trigonal Mn2CaSb2 (space group No. 164) was studied in DFT-r2SCAN, where its electron density-of-states effective mass equals 2.66 m₀, its minimum directional electron effective mass equals 0.78 m₀, its largest principal value of the conduction-band effective mass tensor equals 1.33 m₀, its splitting between the lowest and next conduction bands at the conduction band minimum equals 0.83 eV, its hole density-of-states effective mass equals 0.80 m₀ and its m_h* along the lightest direction equals 0.32 m₀.

Within DFT-HSE06, hexagonal YKO2 (space group No. 194) is found to have a volume of 16.0 Å³ per atom.

Within DFT (LDA), trigonal Bi2Mg2Sr (space group No. 164) ([11-20] axis strained uniaxially by -1.2%) is found to have a volume of 30.2 Å³ per atom.

Within DFT-HSE06, Cs3Cu3P2 (space group R-3m) is found to have a formation energy of -0.37 eV/atom.

tetragonal Ca3BN3 (space group No. 123) ((001) biaxial strain, ε = -1.2%) was studied in DFT-PBEsol, where its out-of-plane strain ε_⊥ for the (001) orientation equals 0.813 %.

L10 AuPd (space group No. 123) was studied in DFT-PBEsol, where its theoretical density equals 16.05 g/cm³, its average distance from each atom to its closest neighbor equals 2.805 angstrom, its average distance d_avg from Pd to the 12 nearest atoms equals 2.810 angstrom and its average distance d_avg from Au to the 12 nearest atoms equals 2.810 angstrom.

orthorhombic SnRe3SbAs5 (space group No. 42) was studied in r²SCAN+rVV10, where its theoretical density equals 10.92 g/cm³, its signed distance to the hull of all other phases (positive above) equals 5 meV per atom and its E_coh per atom equals 4.65 eV/atom.

Within DFT-r2SCAN, rhombohedral Be3MgNaF9 (space group No. 146) is found to have a formation energy of -3.49 eV/atom.

Experimentally, Pd3Ti (Pm-3m) has a volume of 13.94 Å³/atom (diffraction). L12 Pd3Ti was studied in DFT-r2SCAN, where its volume equals 14.8 Å³ per atom.

Within r²SCAN, for one domain at 0 K, K3MoO3F3 (space group R3) is found to have an absolute c-axis piezoelectric strain coefficient d_33 of 19.0 pC/N.

Within r²SCAN with spin-orbit coupling, tetragonal SnLa2Se4 (space group No. 122) is found to have a VBM spin splitting (r2SCAN) of 17 meV, a spin splitting at the bottom of the conduction band with the r2SCAN meta-GGA of 3 meV and a valley splitting Δ_v of the valence band edge at the r²SCAN level of 0.000 meV.

Within DFT-r2SCAN, Si: the Si(001) surface with 1 Cl and 2 F added, and 1 Si removed, structure 6180ec is found to have an E − E_start of -0.71 eV.

When ZrNCl (R-3m) is measured, the band gap is 3.0 eV. Within G0W0 with the Bethe-Salpeter equation (from r²SCAN), β-ZrNCl (remark: estimated for the indirect exciton, with the direct one at 2.86 eV) is found to have a calculated optical band gap (G0W0-BSE) of 2.53 eV.

In the lab, Ga2Te5 (I4/m) shows a smallest direct gap of 1.36 eV (film, optical absorption corrected for scattering). The (100) face of tetragonal Ga2Te5 (space group No. 87) (d_slab = 7.9 Å) was studied in DFT (LDA), where its calculated direct band gap equals 1.235 eV.

cubic Nb3B (space group No. 223) was studied in DFT-r2SCAN, where its net magnetization equals 0.00 μ_B/atom.

Within LDA+SOC, half-Heusler NiScSb (external pressure of 10 GPa) (remark: doubtful: the gap is so narrow that the bands may be inverted) is found to have a hole effective mass (harmonic mean over directions) of 0.403 m₀.

Measurements on Cs2Te (Pnma) find a band gap of 3.2 eV (p-type). orthorhombic Cs2Te (space group No. 62) was studied in DFT-r2SCAN, where its calculated band gap equals 2.30 eV.

Within DFT-r2SCAN, monoclinic Al2Te3 (space group No. 9) is found to have a volume of 32.8 Å³ per atom.

monoclinic Be2Cs2O3 (space group No. 14) (gap: G0W0) was studied in the Bethe-Salpeter equation (on r²SCAN's bands), where its BSE binding energy of the lowest singlet exciton equals 0.888 eV, its E(first bright exciton) − E(S_1) equals 76 meV, its E(first non-dark singlet) − E(S_1) equals 17 meV, its total oscillator strength f_tot of the first bright exciton equals 0.48 per nm³, its polarization-maximized oscillator strength of the lowest bright excitonic transition equals 1.5 per nm³ and its singlet–triplet energy gap ΔE_ST equals 121.2 meV.

As measured, Al2GaN3 (alloy, P63mc) has a band gap of 4.87 eV (film, optical transmittance and reflectance). tetragonal Al2GaN3 (space group No. 119) was studied in DFT-PBEsol, where its calculated direct band gap equals 3.133 eV.

Within PBEsol, for the best-conducting or the mean polarisation, tetragonal HfSiTe (space group No. 129) (wavelength: 633, thickness: 10) (remark: above a zero of ε1 at 1.27 eV that is too damped to count) is found to have a lowest plasmon energy (best-conducting or mean polarization) of 18.12 eV.

Within PET-MAD-S 1.6 (machine-learned potential), rhombohedral ordered Hf0.5Ti0.5N (space group No. 160) is found to have a Voigt–Reuss–Hill shear modulus of 76.75 GPa, a polycrystalline Young's modulus (Hill) of 202.6 GPa, a second-order elastic constant C11 of 296.5 GPa, a second-order elastic constant C12 of 145.3 GPa, a second-order elastic constant C13 of 122.1 GPa and a second-order elastic constant C33 of 311.7 GPa.

cubic Cd4Pd7As6 (space group No. 229) was studied in DFT-r2SCAN, where its formation energy equals -0.31 eV/atom.

trigonal PbCa2I6 (space group No. 164) was studied in DFT-HSE06, where its calculated band gap equals 3.30 eV.